First-principles data

DFT-LDA predicts that wurtzite ZnO [P63mc] (-2.25% biaxial strain in the (0001) plane) has a calculated smallest direct gap of 0.779 eV. Measurements on unstrained ZnO (wurtzite, P63mc) find a band gap of 3.37 eV. r²SCAN predicts that LuMgRhSn [#216] has an energy of formation of -0.58 eV/atom. r²SCAN predicts that Na2PdCl4 [#123] has a volume of 24.0 Å³/atom. In experiments on Na2PdCl4 (P4/ncc), the volume is 24.56 Å³/atom (diffraction). r2SCAN+rVV10 gives MnUOTe [P4/nmm] a largest atomic moment of 3.66 μB, a magnetisation of 0.16 T, a size of the spin polarisation at Fermi level of 100 % and a lead of parallel spins over the best other order of -222 meV per magnetic atom. r2SCAN+D4 predicts that FeOCl-type ZrNI has a net moment of 0.00 μB/atom. r²SCAN gives YCuW2O8 [#2] a net moment of 0.00 μB/atom. r²SCAN predicts that Ba2TaO3N [#62] has a density of 6.34 g/cm³, an energy above competing phases of 97 meV/atom and a cohesive energy of 6.27 eV/atom. r2SCAN+U predicts that CaNi(SeO3)2 [C2/c] has a largest atomic moment of 1.70 μB, a magnetisation of 0.00 T and a lead of parallel spins over the best other order of -1 meV per magnetic atom. r²SCAN gives LiAgPdCl6 [#149] a density-of-states mass of the electrons of 1.448 mₑ, an electron mass in the lightest direction of 0.976 mₑ, an electron mass in the heaviest direction of 1.007 mₑ, an electrons' distance to the next band at their edge of 0.34 eV, a density-of-states mass of the holes of 1.502 mₑ and a hole mass in the lightest direction of 0.929 mₑ. GGA-PBEsol predicts that La4Gd2Pb2C [I4/mmm] has an energy of formation of -0.44 eV/atom. rev-vdW-DF2 predicts that K4H3(OH) [#8] has a density of 1.67 g/cm³. r2SCAN+rVV10 gives Na2PdAs [Cmcm] a volume of 20.9 Å³/atom. r²SCAN predicts that BaMgPb [#129] has a density of 5.97 g/cm³, an energy above competing phases of -87 meV/atom, a cohesive energy of 2.83 eV/atom and a states at Fermi level of 0.08 per eV per atom. r2SCAN+D4 predicts that I2O5 [#60] has a static permittivity of 16.9. HSE gives SrPbMo2O8 [#82] a calculated band gap of 4.00 eV. GGA-PBEsol gives K2CdSnS4 [C2] a net moment of 0.00 μB/atom. r²SCAN predicts that Sn2IF3 [C2221] has an energy of formation of -1.95 eV/atom. r2SCAN+U gives spinel Co2TiO4 [#227] a volume of 10.8 Å³/atom. HSE gives 2H-LiNbSe2 [P63/mmc] a calculated least direct gap of 1.70 eV. HSE gives BaCN2 [#140] a net moment of 0.00 μB/atom. GGA-PBEsol gives PdSiGe [I-4m2] a density of states within about 0.2 eV of the Fermi level of 0.520 states/eV per atom, a mean Fermi velocity of 7.407 10⁵ m/s, a shear modulus (Hill average) of 10.38 GPa, a Young's modulus (Hill average) of 30.21 GPa, an elastic constant C11 of 136.1 GPa and an elastic constant C12 of 126.8 GPa. r²SCAN gives Ca3N2 [#12] a volume of 17.1 Å³/atom. r²SCAN gives MnU4N5 [#71] an energy of formation of -1.41 eV/atom. r2SCAN+rVV10 gives HgIn2S2 [#187] an energy of formation of -0.50 eV/atom.